monoclinic Ge3HfO8 in C2/m
functional: r²SCAN
lowest zone-centre optic mode frequency (negative when imaginary): 83.45 cm-1
average linear thermal expansion coefficient at 300 K: 3.955 10⁻⁶/K
Grüneisen γ(300 K): 0.985
CP(T = 300 K): 212.8 J/(mol K)
entropy (298.15 K): 184.8 J/(mol K)

CdMg3O4 in Cmmm
functional: GGA-PBEsol
lowest zone-centre optic mode frequency (negative when imaginary): 150.2 cm-1
mean high-frequency relative permittivity: 3.862
average linear thermal expansion coefficient at 300 K: 11.96 10⁻⁶/K
Grüneisen γ(300 K): 1.732
CP(T = 300 K): 163.12 J/(mol K)
entropy (298.15 K): 145.28 J/(mol K)

orthorhombic ordered Sn0.25Ge0.75O2 in Cmmm
functional: GGA-PBEsol
lowest zone-centre optic mode frequency (negative when imaginary): 129.0 cm-1
average linear thermal expansion coefficient at 300 K: 5.364 10⁻⁶/K
Grüneisen γ(300 K): 1.158
CP(T = 300 K): 53.85 J/(mol K)
entropy (298.15 K): 46.14 J/(mol K)

NbO-type WN
functional: r²SCAN
lowest zone-centre optic mode frequency (negative when imaginary): 121.0 cm-1
average linear thermal expansion coefficient at 300 K: 4.639 10⁻⁶/K
Grüneisen γ(300 K): 1.920
CP(T = 300 K): 38.06 J/(mol K)
entropy (298.15 K): 42.28 J/(mol K)

rhombohedral Al2O3 in R-3
functional: r²SCAN
lowest zone-centre optic mode frequency (negative when imaginary): 286.8 cm-1
average linear thermal expansion coefficient at 300 K: 5.133 10⁻⁶/K
in-plane (⊥ c) coefficient of linear thermal expansion at 300 K: 5.235 10⁻⁶/K
linear expansion coefficient α∥c at 300 K: 4.928 10⁻⁶/K
Grüneisen γ(300 K): 1.099
CP(T = 300 K): 79.00 J/(mol K)
measured: Al2O3 (R-3c): linear thermal expansion coefficient = 6.7 10⁻⁶/K (alumina substrate); Al2O3 (hexagonal, R-3c): heat capacity = 79 J/(mol K); Al2O3 (phase not stated): linear thermal expansion coefficient = 7.8 10⁻⁶/K (in the basal plane, 273 to 1200 K); Al2O3 (α (sapphire), R-3c): linear thermal expansion coefficient = 6.7 10⁻⁶/K (single crystal, along c, 296 K); Al2O3 (α, rhombohedral, R-3c): Grüneisen parameter = 1.32 (high-temperature value, thermal expansion)

monoclinic LaO2 in C2/m
functional: GGA-PBEsol
lowest zone-centre optic mode frequency (negative when imaginary): 102.8 cm-1
average linear thermal expansion coefficient at 300 K: 9.265 10⁻⁶/K
Grüneisen γ(300 K): 1.569
CP(T = 300 K): 63.42 J/(mol K)
entropy (298.15 K): 71.46 J/(mol K)

hexagonal CaO in P63/mmc
functional: PET-OMAD-S (machine-learned potential)
lowest zone-centre optic mode frequency (negative when imaginary): 199.4 cm-1
average linear thermal expansion coefficient at 300 K: 9.353 10⁻⁶/K
in-plane (⊥ c) coefficient of linear thermal expansion at 300 K: 7.561 10⁻⁶/K
linear expansion coefficient α∥c at 300 K: 12.94 10⁻⁶/K
Grüneisen γ(300 K): 1.191
CP(T = 300 K): 42.18 J/(mol K)
measured: CaO (Fm-3m): linear thermal expansion coefficient = 13 10⁻⁶/K (mean value up to 1200 C), linear thermal expansion coefficient = 13.12 10⁻⁶/K (298 to 1273 K), Grüneisen parameter = 1.19, heat capacity = 42 J/(mol K) (298.15 K, evaluated compilation); CaO (NaCl type, Fm-3m): linear thermal expansion coefficient = 13.1 10⁻⁶/K (273 to 573 K)

monoclinic InAl2P2As in Cm
functional: PET-OMAD-S (machine-learned potential)
lowest zone-centre optic mode frequency (negative when imaginary): 72.64 cm-1
average linear thermal expansion coefficient at 300 K: 3.339 10⁻⁶/K
Grüneisen γ(300 K): 0.450
CP(T = 300 K): 131.22 J/(mol K)
entropy (298.15 K): 167.70 J/(mol K)

orthorhombic ordered Hg0.5Cd0.5Se0.5Te0.5 in I212121
functional: GGA-PBEsol
lowest zone-centre optic mode frequency (negative when imaginary): 22.24 cm-1
average linear thermal expansion coefficient at 300 K: 3.589 10⁻⁶/K
Grüneisen γ(300 K): 0.386
CP(T = 300 K): 48.68 J/(mol K)
entropy (298.15 K): 97.78 J/(mol K)

cubic W3Al in Pm-3n
functional: PET-OMAD-S (machine-learned potential)
lowest zone-centre optic mode frequency (negative when imaginary): 114.4 cm-1
average linear thermal expansion coefficient at 300 K: 6.131 10⁻⁶/K
Grüneisen γ(300 K): 1.814
CP(T = 300 K): 92.84 J/(mol K)
entropy (298.15 K): 123.60 J/(mol K)

tetragonal ordered Cd0.75Mg0.25Te in P-4m2
functional: PET-OMAD-S (machine-learned potential)
lowest zone-centre optic mode frequency (negative when imaginary): 30.95 cm-1
average linear thermal expansion coefficient at 300 K: 5.465 10⁻⁶/K
Grüneisen γ(300 K): 0.540
CP(T = 300 K): 48.42 J/(mol K)
entropy (298.15 K): 91.10 J/(mol K)

cubic Ba2HfPdO6 in Fm-3m
functional: PET-OMAD-S (machine-learned potential)
lowest zone-centre optic mode frequency (negative when imaginary): 117.3 cm-1
average linear thermal expansion coefficient at 300 K: 7.998 10⁻⁶/K
Grüneisen γ(300 K): 1.520
CP(T = 300 K): 207.9 J/(mol K)
entropy (298.15 K): 236.9 J/(mol K)